| Crystal | Space group | Case | measured | Functional | Result |
|---|---|---|---|---|---|
| melilite-type Sm2Be2GeO7 | - | - | - | r2SCAN meta-GGA | high-frequency relative permittivity 3.60; vibrational part of the static dielectric constant 7.75; RI 1.90; birefringence δ 0.045; electronic zero-frequency reflectivity R(0) 0.096; α_el 15.1 Å³ per formula unit |
| GeSbSe | P-3m1 | - | - | r²SCAN+rVV10 | enthalpy of formation -0.10 eV atom⁻¹ |
| Pr4NS3Cl3 | P63mc | (10-10) facet, S termination above 2 Cl | - | r2SCAN meta-GGA | vertical relaxation of surface sulfur (negative towards the centre of the slab) 0.01 Å |
| Rb2PbCeO4 | P2/m | - | - | r2SCAN meta-GGA | m_h* (2° from a) 0.56 m_0; hole effective mass along b 1.6 m_0; hole effective mass at 2 degrees from the direction perpendicular to the ab plane 4.9 m_0 |
| GaB7N8 | Imm2 | - | - | rev-vdW-DF2 | V/N 9.8 A^3/atom |
| TaVNiPt | Pmmm | - | - | r2SCAN meta-GGA | width of the hyperbolic region 0.00 eV; average imaginary part of the interband relative permittivity (800–2500 nm) 43 |
| FeB-type LaSi | Pnma | - | - | r2SCAN meta-GGA | u_rms(La) along a at 298 K 0.082 Å; La rms displacement from equilibrium along b, ⟨u_b²⟩^(1/2), at 298 K 0.081 Å; u_rms of La along c at 298 K 0.084 Å; u_rms(Si) along a at 298 K 0.087 Å; Si rms displacement from equilibrium along b, ⟨u_b²⟩^(1/2), at 298 K 0.083 Å; u_rms of Si along c at 298 K 0.094 Å |
| NdZn11 | I41/amd | - | - | r2SCAN meta-GGA | enthalpy of formation -0.26 eV atom⁻¹ |
| Ba6IrAgAu2 | R3 | - | - | r2SCAN meta-GGA | density of states at the Fermi energy including spin-orbit interaction 0.54 per eV per atom |
| FeAu | P4/mmm | - | - | r2SCAN meta-GGA | volume dependence of the magnetic moment, ∂ln m/∂ln V 0.38; K 157 GPa |
| Ir4Ga3Ge | P4/mmm | - | - | PET-OMat-S (machine-learned potential) | softest optical mode frequency at q = 0 (negative if unstable) 30.61 1/cm |
| BaTiSe3 | Pm-3m | - | - | TM | V/N 25.4 A^3/atom |
| MgGaAlTe2Se2 | P1 | electrons | - | r²SCAN+SOC | peak relaxation-time-normalized power factor at 300 K 6.4 ×10¹⁰ W/(m K² s); peak relaxation-time-normalized power factor at 600 K 20 ×10¹⁰ W/(m K² s); peak relaxation-time-normalized power factor at 900 K 34 ×10¹⁰ W/(m K² s) |
| Ni5RuZn4 | P4/mmm | - | - | r2SCAN meta-GGA | C_abs/V of a small sphere in water (400–700 nm) 18 μm²/μm³; C_abs/V of a small sphere in water (700–1350 nm) 4.0 μm²/μm³ |
| quartz-type BAsO4 | - | N replacing O, site 6c at 0.13 0.72 0.29 | - | r²SCAN with HSE06 band edges | PL FWHM (300 K, hole capture, initial charge -1) 0.78 eV |
| SrCaY4O8 | F-43m | -2.4% biaxial strain in the (001) plane | - | DFT-LDA | calculated min. direct gap 4.095 eV |
| Ag5VS4F2 | Amm2 | - | - | r2SCAN meta-GGA | electric field gradient (EFG) V_zz at vanadium nuclei -2.50 ×10²¹ V/m²; (V_xx − V_yy)/V_zz at the V site 0.36; V quadrupolar coupling magnitude 3.14 MHz; V NQR frequency ν_NQR (highest line) 0.663 MHz; electric field gradient (EFG) V_zz at fluorine nuclei 0.78 ×10²¹ V/m²; (V_xx − V_yy)/V_zz at the F site 0.82 |
| LaPd4Sn12 | Im-3 | - | - | r2SCAN meta-GGA | (V_xx − V_yy)/V_zz at the Sn site 0.43 |
| Sr2MgIr2 | Immm | - | - | r2SCAN meta-GGA | Ir 5d PDOS per atom integrated over occupied states 8.5; Ir 5d-band center vs. E_F (occupied states) -2.18 eV |
| MgMn2S4 | I41/amd | - | - | r2SCAN meta-GGA | enthalpy of formation -1.07 eV atom⁻¹ |
| Ca2Fe2O5 | Pnma | - | a = 5.39, b = 14.68, c = 5.64 Å (diffraction, on the paper's own axes) | PBE+D3 | lattice parameter along the a axis 5.440 Å; b 14.713 Å; cell length c 5.542 Å |
| Na2TeCl5 | Cmcm | - | - | r²SCAN+rVV10 | Te 5s PDOS per atom integrated over occupied states 1.7; Te 5s-band center vs. E_F (occupied states) -11.27 eV; Te 5p PDOS per atom integrated over occupied states 2.9; Cl 3p PDOS per atom integrated over occupied states 5.5; Cl 3p-band center vs. E_F (occupied states) -4.14 eV |
| HfIr2Si2 | I4/mmm | on the lattice of HfNi2Si2 | - | HSE06 hybrid DFT | softest optical mode frequency at q = 0 (negative if unstable) 122.1 1/cm |
| BaCu2Te2 | Pnma | (210) facet, Cu termination above Cu and Ba, from the bulk band edges | - | r²SCAN+rVV10 | surface EA 3.21 eV |